DFT results

Sr₃Al₂Ge₂ (Immm)
functional: r²SCAN with spin–orbit coupling
remark: The undoped crystal's own electrons and holes change the coefficient by 10 μV/K or more up to 10²¹ per cm³ at 300 K, up to 10²¹ at 600 K and up to 10²¹ at 900 K, and the second set's often at heavier doping and lower temperature too. Those values, of which some even have their sign reversed, hang on the overlap, and on giving electrons and holes the same relaxation time. r2SCAN can close a real gap. HSE06 gives these bands no gap
undoped conductivity over relaxation time (a, 300 K): 180 ×10¹⁸ per Ω m s
undoped conductivity over relaxation time (a, 600 K): 180 ×10¹⁸ per Ω m s
undoped conductivity over relaxation time (a, 900 K): 170 ×10¹⁸ per Ω m s
undoped conductivity over relaxation time (b, 300 K): 140 ×10¹⁸ per Ω m s
undoped conductivity over relaxation time (b, 600 K): 140 ×10¹⁸ per Ω m s
undoped conductivity over relaxation time (b, 900 K): 140 ×10¹⁸ per Ω m s

NaBrF2 (P63/mmc), at 4 GPa
functional: r²SCAN
change in volume: -10.08 %

Ag2MgP2S6 (C2/c)
functional: r²SCAN+rVV10
rms displacement at 298 K (Ag, a): 0.124 Å
rms displacement at 298 K (Ag, b): 0.125 Å
rms displacement at 298 K (Ag, c): 0.294 Å
rms displacement at 298 K (Mg, a): 0.113 Å
rms displacement at 298 K (Mg, b): 0.108 Å
rms displacement at 298 K (Mg, c): 0.130 Å

ScIn(AsO₄)₂ (I4̄m2)
functional: r²SCAN
largest Pockels coefficient: 1.87 pm/V
largest n3r: 14.0 pm/V
largest n3r over the permittivity along the field: 1.34 pm/V

WC-type ZrTe(112̄0)/hexagonal ZnS(0001)A [4H polytype] interface
functional: r²SCAN+rVV10 with HSE06 band edges
remark: this method failed a lab check: a barrier's change between two metals on one substrate
electron barrier: 1.54 eV
hole barrier: 1.90 eV

ZrZn₃ (P6₃/mmc)
functional: r²SCAN
states at the Fermi level per eV per atom of its element (Zr 4d): 1.09
states at the Fermi level per eV per atom of its element (Zn 3d): 0.015

zinc-blende InSb (F-43m), interstitial Sb, in the growth that favours it most
functional: r²SCAN+rVV10 with HSE06 band edges
formation energy with Fermi level at valence band top (charge +1): 2.47 eV
formation energy with Fermi level at valence band top (charge 0): 2.65 eV
formation energy with Fermi level at valence band top (charge -1): 3.39 eV

CuSn₂Sb₃ (Cc)
functional: r²SCAN+rVV10
elastic constant (C11): 89.3 GPa
elastic constant (C12): 34.6 GPa
elastic constant (C13): 30.9 GPa
elastic constant (C22): 89.1 GPa
elastic constant (C23): 31.5 GPa
elastic constant (C33): 93.9 GPa

Cs₁₆W₇O₂₉ (Pm), pH: 7
functional: a Pourbaix diagram (r²SCAN, with tabulated energies of ions and oxides)
driving force to decompose in water at pH 7 and 1.23 V: 0.30 eV per atom
share of its atoms other than O and H that dissolve or leave as gas at pH 7 and 1.23 V: 100 %
volume of the solids with oxygen that it turns into at pH 7 and 1.23 V, over its own: 0.0

CrCo₂Ir (Cmcm), 193Ir Mössbauer spectroscopy
functional: r²SCAN
isomer shift against Ir metal (Ir): 1.36 mm/s

Eu₂SBr₂ (R3̄m)
functional: r²SCAN+rVV10
net magnetic moment: 2.80 μB/atom

Mg₂YSbO₆ (R3)
functional: TASK
remark: doubtful
hole mass (harmonic mean over directions): 4.086 m_e

thiospinel Ni₂CoS₄
functional: r²SCAN
vibrational free energy (50 K): 46 meV/atom
vibrational free energy (100 K): 44 meV/atom
vibrational free energy (200 K): 33 meV/atom
vibrational free energy (298 K): 13 meV/atom
vibrational free energy (600 K): -91 meV/atom
vibrational free energy (1000 K): -286 meV/atom

Rh2Pd (I4/mmm), (100) surface, 5.4 Å film
functional: r²SCAN
work function: 4.75 eV

hexagonal MoTe₂(0001)/tetragonal NiF₂(100)
functional: r²SCAN+rVV10 with HSE06 band edges
valence offset (film less substrate): 3.84 eV
conduction offset (film less substrate): -0.94 eV

RhCo₂NiAl₄ (R3̄m), lead replacing aluminum (8-fold site), with 25% lead
functional: HSE03
density of states within about 0.4 eV of the Fermi level: 0.228 states/eV per atom
spin polarisation near the Fermi level: 15.62 %
net spin moment of the cell: 3.072 μB
largest spin moment on one atom: 1.704 μB